Calculated properties

According to DFT (LDA), Mo<sub>2</sub>Ti (P-3m1) has a lowest optical phonon frequency at Γ (imaginary shown as negative) of 200.6 cm⁻¹.
According to r2SCAN+U, MnO<sub>4</sub>Sn (Cmmm) has a maximum local magnetic moment of 2.65 μ_B, a saturation magnetization of 0.00 T and an energy of the lowest non-ferromagnetic order relative to the ferromagnetic state of -4 meV per magnetic atom.
According to optB88-vdW, GeSSeSn (R3m) has an average volume per atom of 24.6 Å³ per atom.
At the r2SCAN+rVV10 level, CLa<sub>2</sub>Sn<sub>3</sub>Th<sub>3</sub> (P6<sub>3</sub>/mcm) shows an enthalpy of formation of -0.76 eV/atom.
At the a Pourbaix diagram (r2SCAN+rVV10, with tabulated energies of ions and oxides) level, Bi4Se3S3 (Pmn21) shows a highest atomic fraction in aqueous or gaseous species (excluding O and H atoms) at pH 7 over the potential range −0.7 to 0.7 V of 60 %, a volume ratio of oxygen-containing solid products to the parent phase at its least stable potential between −0.7 and 0.7 V at pH 7 of 0.9 and a highest energy above the Pourbaix hull at pH 7 for potentials from −0.7 to 0.7 V of 1.32 eV/atom.
According to DFT-r2SCAN, AlB2-type CaGa<sub>2</sub> has a ρ of 4.35 g/cm3, an energy relative to competing phases of 20 meV per atom, an atomisation energy per atom of 3.17 eV/atom and a density of states at the Fermi level of 0.45 per eV per atom.
In experiments on AlClS (orthorhombic), the density is 1.87 g/cm³. According to r2SCAN+rVV10, AlClS (P2<sub>1</sub>/c) has a ρ of 2.22 g/cm3, an energy relative to competing phases of 13 meV per atom and an atomisation energy per atom of 4.22 eV/atom.
According to DFT-r2SCAN, BaLi<sub>2</sub>O<sub>7</sub>Ta<sub>2</sub> (I4/mmm) has a net spin moment of 0.00 Bohr magnetons per atom.
According to DFT-HSE06, double perovskite Cl<sub>6</sub>Cs<sub>2</sub>LiLu has a computed band-gap energy of 6.72 eV.
At the DFT-r2SCAN level, sodium trifluorostannate (P6<sub>3</sub>mc) shows a maximum electromechanical coupling coefficient k_t² of 15.2 %, a piezoelectric charge coefficient d<sub>33</sub> along the direction of its maximum of 16.0 pC/N, a piezoelectric coefficient e<sub>33</sub> along the direction of its maximum of 0.50 C m⁻², a maximum effective transverse piezoelectric coefficient e<sub>31</sub>,f of 0.17 C m⁻², a g<sub>33</sub>,max of 326.1 mV m/N and a largest ratio of the squared effective piezoelectric coefficient e<sub>31</sub>,f to the absolute permittivity of 0.7 GPa.
At the HSE06@PBE level, zirconium oxysulfide (P-4m2) shows a computed smallest direct gap of 3.022 eV.
At the DFT-r2SCAN level, BePtZr (Pnma) shows a ρ of 10.82 g/cm3, an atomisation energy per atom of 5.97 eV/atom and a density of states at the Fermi level of 0.52 per eV per atom.
Experimentally, Mn2O3 (Ia-3) has a density of 4.81 g/cm³ (given as specific gravity). At the r2SCAN+U level, manganese(III) oxide (C2/c) shows a ρ of 4.95 g/cm3 and an energy relative to competing phases of -11 meV per atom.
According to r2SCAN+rVV10, the (100) surface of YbScAu2 (Fm-3m) has a vacuum work function of 4.32 eV.
According to r2SCAN+U, manganese fluorosilicate (P2<sub>1</sub>/c) has a ρ of 3.34 g/cm3 and an energy relative to competing phases of -52 meV per atom.
According to r2SCAN+rVV10, I<sub>5</sub>La<sub>10</sub>Ru<sub>4</sub> (Pm) has a ρ of 6.24 g/cm3, an atomisation energy per atom of 4.87 eV/atom and a density of states at the Fermi level of 0.552 per eV per atom.